Computed values

[MACE-MPA-0 (machine-learned potential)] GeAs2 (Pa-3, #205): minimum optical phonon frequency ω_min at the Γ point (imaginary modes negative) = 60.00 cm-1
[PBEsol] SrPd5 (P6/mmm, #191): minimum optical phonon frequency ω_min at the Γ point (imaginary modes negative) = 63.40 cm-1
[r2SCAN] ordered In0.8Al0.2As0.4P0.6 (Imm2, #44): minimum optical phonon frequency ω_min at the Γ point (imaginary modes negative) = 48.79 cm-1, lattice thermal conductivity at 300 K, averaged over x, y and z = 20.14 W m-1 K-1, orientation-averaged phonon thermal conductivity at 300 K for isotopically pure material = 20.18 W m-1 K-1
[r²SCAN+D3(BJ)] GaAsSe4 (P-42c): minimum optical phonon frequency ω_min at the Γ point (imaginary modes negative) = 46.68 cm-1
[LDA] CsHO (Cmc21), +3% biaxial strain in the (001) plane, other dimensions held: minimum optical phonon frequency ω_min at the Γ point (imaginary modes negative) = 65.28 cm-1
[r²SCAN+D3(BJ)] TiPt2Se5Te (Cm, #8), on the lattice of ZrPt2Se5Te: minimum optical phonon frequency ω_min at the Γ point (imaginary modes negative) = 21.86 cm-1
[PBEsol] Ba2Sr2Cu (P4/mmm): minimum optical phonon frequency ω_min at the Γ point (imaginary modes negative) = 41.26 cm-1, ρ_ph(300 K) in the ab plane = 56.52 μΩ-cm, 300 K lattice-scattering resistivity along c = 63.49 μΩ-cm, electron-phonon coupling constant λ = 0.261, electronic MFP λ_e (T = 300 K) = 6.009 nm
[N12] AuBiS2 (R-3m, #166), +1.5% biaxial strain in the (0001) plane: minimum optical phonon frequency ω_min at the Γ point (imaginary modes negative) = 36.01 cm-1, average high-frequency dielectric constant = 8.739, static refractive index n(0) averaged over directions = 2.956
[PBEsol] Ca3Nb2O8 (C2/m, #12): minimum optical phonon frequency ω_min at the Γ point (imaginary modes negative) = 38.54 cm-1, average high-frequency dielectric constant = 3.743, static refractive index n(0) averaged over directions = 1.935
[HSE06] Cs3TlF4 (R3m, #160), -2% biaxial strain in the (0001) plane: minimum optical phonon frequency ω_min at the Γ point (imaginary modes negative) = 36.92 cm-1
[PET-OMat-S (machine-learned potential)] C15 NbCr2 (Fd-3m), +1.6% uniaxial strain along [001]: minimum optical phonon frequency ω_min at the Γ point (imaginary modes negative) = 185.5 cm-1
[PBEsol] Cu2HgSnS4 (I-42m, #121), +0.75% biaxial strain in the (001) plane: minimum optical phonon frequency ω_min at the Γ point (imaginary modes negative) = 45.08 cm-1
[PBEsol] ZnTe (P3m1, #156): minimum optical phonon frequency ω_min at the Γ point (imaginary modes negative) = 20.48 cm-1, lattice thermal conductivity at 300 K, averaged over x, y and z = 15.89 W m-1 K-1, κ_L (⊥ c, 300 K) = 16.87 W m-1 K-1, lattice thermal conductivity κ_L along c at 300 K = 13.93 W m-1 K-1, orientation-averaged phonon thermal conductivity at 300 K for isotopically pure material = 16.50 W m-1 K-1 [experiment: ZnTe (F-43m): thermal conductivity 18 W/(m K) (300 K); ZnTe (cubic, F-43m): thermal conductivity 0.18 W/(cm K), or 18 W/(m K) (300 K)]
[PBEsol] Sr2LiO2Br (R-3m, #166): minimum optical phonon frequency ω_min at the Γ point (imaginary modes negative) = 52.17 cm-1, average high-frequency dielectric constant = 3.357, static refractive index n(0) averaged over directions = 1.832, birefringence n_∥ − n_⊥ relative to the optic axis = -0.111
[r2SCAN] NaKInGaF6 (F-43m), +3% shear strain between [001] and [110]: minimum optical phonon frequency ω_min at the Γ point (imaginary modes negative) = 34.91 cm-1
[SevenNet-0 (machine-learned potential)] Li2Al (Cmcm, #63): minimum optical phonon frequency ω_min at the Γ point (imaginary modes negative) = 85.43 cm-1